DFT results

With DFT (PBEsol), we obtain for TaMo3 (space group P4/mmm) (remark: doubtful) a D(E) averaged from about 0.2 eV below to about 0.2 eV above EF of 0.513 states/eV per atom. Calculations on 4H-Au (space group P6_3/mmc) with PET-OMAD-S (machine-learned potential) yield a cell volume per atom of 16.9 Å³ per atom. As measured, Au (Fm-3m) has a volume of 16.88 Å³/atom (293 K, diffraction). Calculations on BiAlCl6 (space group R-3) with r²SCAN+rVV10 yield a calculated electronic band gap of 3.68 eV. Calculations on CsCl-type LiHg with DFT (PBE) yield a bulk modulus K of 32 GPa. Calculations on Pb2SnBr6 (space group I4/mmm) with r2SCAN meta-GGA yield a high-frequency dielectric constant of 5.37. Calculations on ZrCuGe (space group Pnma) with r2SCAN meta-GGA yield a cell volume per atom of 16.1 Å³ per atom. Calculations on ZrTa4C5 (space group C2/m) (+2.4% biaxial (001) strain at constant perpendicular cell length) with r2SCAN meta-GGA yield a D(E) averaged from about 0.2 eV below to about 0.2 eV above EF of 0.286 states/eV per atom and an average of the two in-plane principal stresses (tension taken as positive) of 16.76 GPa. Calculations on rocksalt NbC (space group Fm-3m) with DFT (PBE) yield a D(E) averaged from about 0.2 eV below to about 0.2 eV above EF of 0.371 states/eV per atom, an average band velocity magnitude at EF of 8.028 10⁵ m/s, a VRH shear modulus G of 204.9 GPa, a VRH-averaged elastic modulus E of 501.8 GPa, an elastic stiffness coefficient c11 of 671.8 GPa and an elastic stiffness coefficient c12 of 119.3 GPa. Experimentally, it has a shear modulus of 188 GPa (B1, 300 K), a Young's modulus of 429 GPa (polycrystal, 300 K, nanoindentation), a C11 of 620 GPa (rock salt, single crystal) and a C12 of 200 GPa (rock salt, single crystal). Calculations on LaP3O9 (space group C2/m) with r2SCAN meta-GGA yield a high-frequency dielectric constant of 2.63, a frequency of the softest optical mode at the Brillouin-zone center of -27 1/cm and a maximum phonon frequency ω_max at Γ (with NAC) of 1350 1/cm. With DFT (PBEsol), we obtain for half-Heusler ScAuSn (remark: without LO-TO splitting) a highest phonon wavenumber at q = 0 (without LO–TO splitting) of 208 1/cm. With DFT (PBEsol), we obtain for hexagonal diamond Si (space group P63/mmc) (+0.8% uniaxial strain along [11-20]) an energy relative to the unstrained structure of 0.631 meV per atom and a uniaxial stress (tension positive) of 1.310 GPa. Calculations on Na3Y2LuS6 (space group C2/m) with DFT (PBEsol) yield a cell volume per atom of 21.8 Å³ per atom.